First-principles data

[r2SCAN+rVV10] C8H16Cl2CuHg2N8 (P-1): magnetization = 0.027 T
[r²SCAN] Ti5Zn (P-62m): magnetization = 0.008 T, DOS spin polarization at E_F = -12 %
[r2SCAN+rVV10] NaCaNpCl6 (P-31c): magnetization = 0.18 T
[r²SCAN] Co2VGa intermetallic (Fm-3m, no. 225): magnetization = 0.50 T, DOS spin polarization at E_F = 100 %; vs lab value: saturation moment per atom 0.48 μB
[r²SCAN] strontium silver palladium fluoride (SrAgPdF6) (P-31c, no. 163): magnetization = 0.086 T
[r2SCAN+U+rVV10] rubidium calcium cobalt chloride (RbCaCoCl5) (C2/c, no. 15): magnetization = 0.15 T
[r²SCAN] Ba8Ag2Au intermetallic (C2/m, no. 12): magnetization = 0.011 T, DOS spin polarization at E_F = 5 %
[r2SCAN+rVV10] Ca6As2N (P21/c, no. 14): magnetization = 0.050 T, DOS spin polarization at E_F = 99 %
[r²SCAN] LaCo5 intermetallic (Cmmm, no. 65): magnetization = 1.03 T, DOS spin polarization at E_F = -61 %; vs lab value: LaCo5 (CaCu5 type, P6/mmm): saturation magnetisation 0.909 T
[r2SCAN+rVV10] rubidium gallium protactinium bromide (RbGaPaBr6) (P-31c, no. 163): magnetization = 0.033 T
[r2SCAN+rVV10] C10H8Cl2CuN2 (P-1, no. 2): magnetization = 0.047 T
[r²SCAN] Fe5Pd2Pt5 (C2/m): magnetization = 1.25 T, DOS spin polarization at E_F = -50 %
[r2SCAN+U+rVV10] potassium thallium iron chloride (K3TlFe2Cl9) (Cm, no. 8): magnetization = 0.029 T
[r²SCAN] Co3Ga intermetallic (Pmmn, no. 59): magnetization = 1.25 T, DOS spin polarization at E_F = -56 %
[r²SCAN] BaSrCa2Pd intermetallic (P4/mmm, no. 123): magnetization = 0.031 T, DOS spin polarization at E_F = -42 %
[r2SCAN+rVV10] rubidium scandium plutonium sulfide (Rb4ScPu3S8) (R-3m, no. 166): magnetization = 0.40 T
[r²SCAN] MnRh2Cu (P4/mmm): magnetization = 0.91 T, DOS spin polarization at E_F = -12 %
[r²SCAN] rubidium rhodium fluoride (Rb3RhF7) (Cm, no. 8): magnetization = 0.055 T
[r²SCAN] Cr5Te4Se4 (C2/m): magnetization = 0.56 T, DOS spin polarization at E_F = 57 %
[r²SCAN] Co2NiRh5 intermetallic (I4/mmm, no. 139): magnetization = 0.95 T, DOS spin polarization at E_F = -27 %
[r2SCAN+rVV10] Ba6AsS4 (Cmcm): magnetization = 0.028 T, DOS spin polarization at E_F = 37 %
[r²SCAN] calcium lanthanum cobalt arsenide (CaLaCo4As4) (P4/mmm, no. 123): magnetization = 0.26 T, DOS spin polarization at E_F = -13 %
[r2SCAN+rVV10] C45H27EuO6 (P1, no. 1): magnetization = 0.087 T, DOS spin polarization at E_F = 64 %
[r²SCAN] inverse Heusler Fe2MnGa: magnetization = 1.90 T, DOS spin polarization at E_F = 5 %
[r²SCAN] Zr3CoIr (C2/m): magnetization = 0.032 T, DOS spin polarization at E_F = 8 %
[r2SCAN+U] calcium magnesium vanadium oxide (CaMg30VO32) (P4/mmm, no. 123): magnetization = 0.058 T
[r2SCAN+rVV10] barium phosphide (Ba4P) (Fdd2, no. 43): magnetization = 0.040 T, DOS spin polarization at E_F = -22 %
[r²SCAN] PaNpVO6 (P-31c): magnetization = 0.47 T
[r²SCAN] manganese nickel phosphide (Mn3NiP2) (Pmc21, no. 26): magnetization = 0.77 T, DOS spin polarization at E_F = 65 %
[r2SCAN+rVV10] EuPaI6 (C2/c): magnetization = 0.26 T
[r2SCAN+U] magnesium iron protactinium oxide (MgFe2PaO6) (R3, no. 146): magnetization = 0.10 T
[r2SCAN+rVV10] rubidium plutonium tin telluride (Rb2PuSnTe4) (P2/m, no. 10): magnetization = 0.18 T, DOS spin polarization at E_F = 16 %